Q: What does DFT-r2SCAN give for K2NiNp3O12 (space group C2/m, #12)?
A: The energy above the hull (EAH) is 83 meV atom⁻¹, the atomization energy per atom is 5.47 eV atom⁻¹, the density ρ is 5.61 g/cm3 and the formation energy with SOC is -2.549 eV atom⁻¹.

Q: What does DFT-r2SCAN give for CaYCuS3 (space group Pnma, #62)?
A: The effective mass of electrons is 0.71 m_0.

Task: estimate the DFT-r2SCAN result for Sc6Rh5 (space group Immm, #71).
Answer: ħω_p 3.64 eV, Fermi-surface rms average of v_F 4.39 ×10⁵ m/s, resistivity–mean free path product (ρλ) 17.5 ×10⁻¹⁶ Ω m², ω_p,min 3.32 eV, plasma frequency along the direction where it is highest 3.82 eV and figure of merit ρλ along the optimal transport axis 15.7 ×10⁻¹⁶ Ω m²

Task: estimate the r2SCAN+rVV10 result for a (110)-oriented Y2BiTe3 surface (space group P-4m2, #115).
Answer: work function 4.19 eV

Q: What does DFT-PBEsol give for HfZrTiO6 (space group P3m1, #156)?
A: The harmonic mean of the directional hole effective masses is 3.245 m_0.

Experimentally, NaVSi2O6 (C2/c) has a bulk modulus of 114.7 GPa (single crystal, single-crystal XRD in diamond-anvil cell to 11 GPa).
Q: What does r2SCAN+U give for NaVSi2O6 pyroxene?
A: The G is 75.2 GPa, the Young modulus is 188 GPa, the transverse contraction ratio is 0.25, the density ρ is 3.51 g/cm3, the bulk modulus B is 124 GPa and the elastic anisotropy index Aᵁ is 0.50.

Q: What does r2SCAN with HSE06's shift give for glassy Ge13Te52S35 (remark: a learned potential made the glass)?
A: The n at 1550 nm is 3.472.

Task: estimate the DFT-PBEsol result for the (11-20) surface of MgZn2N2 (space group P-3m1) (9.9 Å film).
Answer: surface energy σ 1.65 J m-2

Q: What does DFT-r2SCAN give for Nb4RhPt3 (space group P4/mmm, #123)?
A: The CIELAB lightness L* is 84, the colour parameter a* is -2, the b* value is 6 and the CIELAB chroma C* is 6.

Task: estimate the DFT-PBEsol result for IrMn7 (space group Fm-3m) (+1% uniaxial strain along [001], other dimensions held) (remark: doubtful).
Answer: density of electronic states g(E) within roughly 0.2 eV on either side of the Fermi level 1.537 states/eV per atom

Task: estimate the DFT-r2SCAN result for ZrSiAs (space group Pnma, #62).
Answer: ħω_p 3.41 eV, Fermi-surface rms average of v_F 4.26 ×10⁵ m/s, resistivity–mean free path product (ρλ) 19.0 ×10⁻¹⁶ Ω m², ω_p,min 2.44 eV, plasma frequency along the direction where it is highest 4.02 eV and figure of merit ρλ along the optimal transport axis 12.6 ×10⁻¹⁶ Ω m²

Q: What does r2SCAN+rVV10 with HSE06 band edges give for N on Te's site in wurtzite MgTe (space group P63mc)?
A: The zero-phonon line for electron capture in charge state 0 is 2.75 eV, the lattice reorganization energy λ (e⁻ capture, initial q = 0) is 0.84 eV, the mean energy of the phonons coupled to electron capture by a center of charge 0 is 17 meV, the lower-bound estimate of the Huang–Rhys parameter S for electron trapping in charge state 0 is 49.4, the classical barrier for nonradiative electron capture in the 0 charge state is 1.09 eV and the luminescence peak if a centre of charge 0 captures an electron radiatively is 1.91 eV.

Task: estimate the r2SCAN+U result for MnIn(BF4)F2 (space group C2, #5).
Answer: effective mass of electrons 0.79 m_0

Q: What does HSE06 with spin–orbit coupling give for n-type carriers in MgCd7O8 (space group P3m1, #156)?
A: The maximum S²σ/τ at room temperature is 1.8 ×10¹⁰ W/(m K² s), the maximum S²σ/τ at 600 K is 5.0 ×10¹⁰ W/(m K² s) and the maximum S²σ/τ at 900 K is 9.0 ×10¹⁰ W/(m K² s).

Q: What does DFT-r2SCAN give for ScTi2Ni3 (space group P4/mmm, #123)?
A: The relative change in magnetic moment per unit volumetric strain, (dM/M)/(dV/V) is 1.48 and the bulk modulus B is 145 GPa.

Q: What does HSEsol give for Ta2NbWGe2Si6 (space group I4mm, #107) (remark: doubtful)?
A: The mixing energy relative to TaWGeSi3 and TaNbGeSi3 in the P4mm structure is -2.121 meV atom⁻¹.

Task: estimate the r2SCAN+rVV10 result for YHIBr (space group R3m).
Answer: average QTAIM atomic volume of Y 14.3 Å3, average QTAIM atomic volume of H 8.1 Å3, average QTAIM atomic volume of I 40.3 Å3 and average QTAIM atomic volume of Br 34.5 Å3

Task: estimate the DFT-r2SCAN result for Ga2GeTe (space group I-42d, #122) ((001) in-plane biaxial strain of +2%).
Answer: min. optical phonon freq. at Γ (imag. as negative) 62.48 cm⁻¹

Task: estimate the r2SCAN+U result for alpha-Cu3V2O8 (space group P-1).
Answer: Λ_50 (r2SCAN+U phonon BTE, 300 K) 8.9 nm and four-phonon contribution to the total scattering rate of heat-carrying phonons at room temperature (BTE, r2SCAN+U) 21.5 %

When unstrained Cu2ZnSiS4 (wurtz-stannite, Pmn21) is measured, the smallest direct gap is 3.39 eV (single crystal, E perpendicular to c, extrapolated to 0 K, piezoreflectance).
Task: estimate the revPBE0 result for wurtzite-kesterite Cu2ZnSiS4 (-1.5% axial strain along [100] at fixed cross-section).
Answer: calculated minimum direct energy gap 3.955 eV

Task: estimate the DFT-r2SCAN result for ZrRuRhIn (space group F-43m).
Answer: n(In 5s) per atom summed over filled states 1.1, occupied In 5s band center relative to the Fermi level -6.75 eV, n(In 5p) per atom summed over filled states 2.2 and occupied In 5p band center relative to the Fermi level -3.51 eV

Q: What does DFT-r2SCAN give for ErFeRu (space group Imma, #74)?
A: The atomic volume is 16.8 Å3/atom.

Q: What does DFT-r2SCAN give for Zr8Pd3Au (space group P4/mmm, #123)?
A: The 400–700 nm absorption cross section per volume of a sphere in water in the small-particle limit is 14 μm²/μm³ and the 700–1350 nm absorption cross section per volume of a sphere in water in the small-particle limit is 4.0 μm²/μm³.

Task: estimate the r2SCAN+rVV10 result for Y3AsTe2 (space group P-3m1, #164).
Answer: absorptive part of the interband relative permittivity at 3 eV 5.3 and absorptive part of the interband relative permittivity at 5 eV 8.4

Q: What does r2SCAN+rVV10 give for single-layer α-In2Se3 (tetrahedral In down)/VSe2?
A: The work per unit area to rigidly separate the interface is 0.244 J m-2, the interlayer distance is 3.46 Å, the contact work function is 5.225 eV and the vacuum-level shift ΔE_vac upon sheet adsorption is 1.250 eV.

Task: estimate the r2SCAN+rVV10 result for Ti5P2Te4 (space group R-3m, #166).
Answer: reflectivity for light of wavelength 450 nm 46 %, reflectivity for light of wavelength 550 nm 47 %, reflectivity for light of wavelength 633 nm 48 % and reflectivity for light of wavelength 650 nm 48 %

Task: estimate the DFT-r2SCAN result for SrGe2F6 (space group C2/c, #15).
Answer: C11 38.6 GPa, C12 26.9 GPa, C13 6.1 GPa, C22 36.7 GPa, C23 6.4 GPa and C33 22.0 GPa

Task: estimate the DFT-r2SCAN result for BaIrPtGa2 (space group P4/nmm) (remark: metallic, and in good metals electrons carry most of the heat).
Answer: K/G 2.57, compressional wave velocity 3.64 km/s, shear wave velocity 1.84 km/s, mean sound velocity v_m 2.06 km/s, Debye temperature (Θ_D) 224 K and glass limit of κ_lat 0.54 W/(m K)

Task: estimate the DFT-HSE06 result for Ta on the Hf site paired with Lu on the Hf site in monoclinic HfO2.
Answer: E_b (Lu_Hf^{×} + Ta_Hf^{•} → (Lu_Hf-Ta_Hf)^{•}, positive if bound) 0.10 eV, E_b (Lu_Hf′ + Ta_Hf^{•} → (Lu_Hf-Ta_Hf)^{×}, positive if bound) 0.30 eV, E_b (Lu_Hf′ + Ta_Hf^{×} → (Lu_Hf-Ta_Hf)′, positive if bound) 0.07 eV and E_b (Lu_Hf′ + Ta_Hf′ → (Lu_Hf-Ta_Hf)′′, positive if bound) -0.14 eV

Q: What does DFT-r2SCAN give for Mo2MnFe3 (space group P63/mmc, #194)?
A: The nearest-neighbour Fe–Fe distance is 2.32 Å, the Mn–Fe nearest-neighbor distance is 2.44 Å and the Mo–Mn nearest-neighbor distance is 2.79 Å.

Task: estimate the PET-MAD-S 1.6 (machine-learned potential) result for Ca3Mg6BiSb2As3 (space group P31m, #157).
Answer: min. optical phonon freq. at Γ (imag. as negative) 74.59 cm⁻¹

Q: What does DFT-r2SCAN give for Ge on Si's site next to S on O's site in alpha-quartz SiO2 (space group P3221) (remark: Ge_Si–S_O(+3) may not be converged; the host may rearrange around Ge_Si–S_O(+3))?
A: The metastable (2+/3+) level relative to the valence band maximum is -0.27 eV.